Task: estimate the r²SCAN result for Sc3NiPt2In3 (P-62m).
Answer: shear modulus of elasticity 45.0 GPa, tensile modulus 120 GPa, Poisson coefficient 0.33, ρ 9.19 g/cm³, bulk modulus −V(∂P/∂V) 115 GPa and A<sub>U</sub> 0.74

Task: estimate the r²SCAN+U result for BaCo2O4 (Pmmn).
Answer: shear modulus of elasticity 56.7 GPa, tensile modulus 151 GPa, Poisson coefficient 0.33, ρ 6.14 g/cm³, bulk modulus −V(∂P/∂V) 149 GPa and A<sub>U</sub> 4.0

Q: What does r²SCAN give for YIr3Si2 (P6/mmm)?
A: The shear modulus of elasticity is 127 GPa, the tensile modulus is 320 GPa, the Poisson coefficient is 0.26, the ρ is 12.4 g/cm³, the bulk modulus −V(∂P/∂V) is 223 GPa and the A<sub>U</sub> is 0.09.

Q: What does r²SCAN give for monoclinic GeSeS (P2<sub>1</sub>/c, #14)?
A: The shear modulus of elasticity is 7 GPa and the tensile modulus is 18 GPa.

Task: estimate the r²SCAN result for monoclinic BaMoO<sub>4</sub> (P2<sub>1</sub>/m, #11).
Answer: shear modulus of elasticity 14.5 GPa, tensile modulus 38.3 GPa, Poisson coefficient 0.32, ρ 4.79 g/cm³, bulk modulus −V(∂P/∂V) 29.6 GPa and A<sub>U</sub> 4.2
Experiment gives BaMoO4 (I41/a) a density of 4.975 g/cm³ (298 K). Experiment gives BaMoO4 (scheelite, I41/a) a bulk modulus of 56 GPa (high-pressure synchrotron powder X-ray diffraction).

Task: estimate the r²SCAN result for monoclinic Au<sub>6</sub>AlGe<sub>2</sub> (C2/m, #12).
Answer: shear modulus of elasticity 15.7 GPa, tensile modulus 44.8 GPa, Poisson coefficient 0.42, ρ 13.7 g/cm³, bulk modulus −V(∂P/∂V) 92.1 GPa and A<sub>U</sub> 2.9

Q: What does r²SCAN give for rhombohedral Ni<sub>3</sub>Be<sub>2</sub>Si<sub>2</sub> (R3m, #160)?
A: The shear modulus of elasticity is 99 GPa and the tensile modulus is 251 GPa.

Q: What does r²SCAN+rVV10 give for triclinic C<sub>26</sub>H<sub>24</sub>N<sub>2</sub>O<sub>4</sub> (P-1, #2)?
A: The shear modulus of elasticity is 6.7 GPa, the tensile modulus is 17.3 GPa, the Poisson coefficient is 0.28, the ρ is 1.42 g/cm³, the bulk modulus −V(∂P/∂V) is 11.7 GPa and the A<sub>U</sub> is 7.1.